Measured properties

composition, source, volume of the conventional unit cell
"Li9Al4 (C2/m, 26 atoms per cell, 298 K, diffraction)", measured, "446.1 Å³, or 17.16 Å³ per atom"
"NaTmO2 (α-NaFeO2 type, R-3m, hexagonal axes, Z = 3)", measured, "162.4 Å³, or 13.53 Å³ per atom"
"FeSnF6(H2O)6 (R-3, hexagonal axes, 78 atoms per cell)", measured, "845 Å³, or 10.83 Å³ per atom"
"Cd2GaAgS4 (Pmn21, 16 atoms per cell, 293 K, diffraction)", measured, "372.9 Å³, or 23.30 Å³ per atom"
"YHg (Pm-3m, 2 atoms per cell, diffraction)", measured, "49.84 Å³, or 24.92 Å³ per atom"
"HgS (cF8, F-43m, 8 atoms per cell)", measured, "200.2 Å³, or 25.03 Å³ per atom"
"CaUO4 (R-3m, hexagonal axes, 18 atoms per cell)", measured, "228.8 Å³, or 12.71 Å³ per atom"
"Fe2Mo3O8 (P63mc, 26 atoms per cell, diffraction)", measured, "290.2 Å³, or 11.16 Å³ per atom"
"Rh3Se8 (R-3, hexagonal axes, 33 atoms per cell, diffraction)", measured, "636.5 Å³, or 19.29 Å³ per atom"
"K3CrO8 (I-42m, 24 atoms per cell, X-ray diffraction)", measured, "342.9 Å³, or 14.29 Å³ per atom"
"ZrTlF5 (P21/c, 28 atoms per cell, diffraction)", measured, "422.7 Å³, or 15.10 Å³ per atom"
"ThGeS (I4/mmm, 12 atoms per cell, diffraction)", measured, "266.2 Å³, or 22.18 Å³ per atom"
"CdH6C4S4O2 (C2/c, Z = 4, 123 K, diffraction)", measured, "898.6 Å³, or 13.21 Å³ per atom"
"Ti6Si2B (P-62m, Z = 1, polycrystal, 295 K, X-ray diffraction)", measured, "133.7 Å³, or 14.86 Å³ per atom"
"LaCo13 (D2_3, Fm-3c, 112 atoms per cell)", measured, "1460 Å³, or 13.03 Å³ per atom"
"SrLiH3 (Pm-3m, Z = 1, 293 K, X-ray powder diffraction)", measured, "56.43 Å³, or 11.29 Å³ per atom"